Computed values

Cr2TiZr2N5 in R3m, neutral Cr vacancy (site 1 of 2), 40-atom cell / HSE06 (remark: not the ground state; doubtful: the k-mesh, or the interpolation on it, may be too coarse) / net spin magnetisation per cell 14 μB
Na2MnCrTe4 in P2/m / r2SCAN+rVV10 / n(Mn 3d) per atom summed over filled states 5.4 / barycentre of the filled part of the Mn 3d band referenced to the Fermi energy -3.54 eV / n(Cr 3d) per atom summed over filled states 4.8 / barycentre of the filled part of the Cr 3d band referenced to the Fermi energy -2.37 eV / n(Te 5s) per atom summed over filled states 1.8 / barycentre of the filled part of the Te 5s band referenced to the Fermi energy -11.10 eV
Ba$_2$Ag$_2$Au$_3$ in Cmcm / r2SCAN / mean atomic volume 26.6 Å^3/atom
InSb3Te6 in P21/m / r2SCAN+rVV10 / elastic constant C$_{46}$ -5.1 GPa
Ni$_2$Ge in P6$_3$/mmc, under biaxial strain of -0.5% in the (11-20) plane / PET-OMat-S (machine-learned potential) / total energy per atom referenced to zero strain 0.388 meV/atom / average of the two in-plane principal stresses (tension taken as positive) -1.084 GPa
ZnIn$_2$SnSb$_4$ in I-4 / r2SCAN+rVV10 / theoretical density 5.69 g/cm^3 / energy relative to competing phases 4 meV/atom / cohesive energy 2.84 eV atom⁻¹
Tl3Mg2PaTe6 in C2/m / r2SCAN+rVV10 / EFG tensor eigenvalue V$_{zz}$ for Mg -0.08 ×10²¹ V/m² / EFG asymmetry parameter η at the Mg site 0.34 / size of the Mg NMR quadrupolar coupling C$_Q$ 0.387 MHz / highest-frequency Mg NQR line 0.114 MHz / EFG tensor eigenvalue V$_{zz}$ for Pa -1.25 ×10²¹ V/m² / EFG asymmetry parameter η at the Pa site 0.98
SrCu$_2$Au$_4$ in I4/mmm / r2SCAN / resistivity–mean free path product along the worst axis 14.3 ×10⁻¹⁶ Ω m²
FeO in P2 / r2SCAN+U / mean atomic volume 10.3 Å^3/atom [experiment: FeO (R-3m): volume 10.07 Å³/atom (8 K, diffraction)]
Zr$_2$Ni$_2$Rh$_4$B in I4/mmm / r2SCAN / ΔH$_f$ -0.78 eV atom⁻¹
CdO(0 0 1) in Pm-3n, thickness t = 11.4 Å / PBEsol / calculated E$_{gap}$ 0.00 eV [experiment: bulk CdO (phase not stated): band gap 0.84 eV (low-temperature data where available)]
CaYIr$_2$Ga in Imm2 / PBEsol / B$_0$ 119 GPa
In$_3$Ga in Fm-3m / r2SCAN / ε$_2$^inter(0.5 eV) 82 / ε$_2$^inter(0.75 eV) 39 / ε$_2$^inter(1 eV) 67 / ε$_2$^inter(1.25 eV) 68 / ε$_2$^inter(1.5 eV) 34 / ε$_2$^inter(2 eV) 11
Fm-3m NaBr (100)/P6$_3$/mmc WS$_2$ (0001) junction / r2SCAN+rVV10 / interfacial work of separation 0.226 J/m² / shortest nearest-neighbor distance across the interface 3.38 Å / interface dipole Δ 0.0685 eV
Sr2AgBi in Fm-3m / r2SCAN+rVV10 / modulus of elasticity in shear 23.3 GPa / Young's modulus 57.4 GPa / Poisson's ratio 0.23 / theoretical density 6.44 g/cm^3 / hydrostatic bulk modulus 35.8 GPa / universal elastic anisotropy index 0.13
Fm-3m Al (100)/Fm-3m TiC (100) junction / r2SCAN+rVV10 / interfacial work of separation 2.28 J/m² / shortest nearest-neighbor distance across the interface 2.01 Å / V$_{CPD}$ -0.40 eV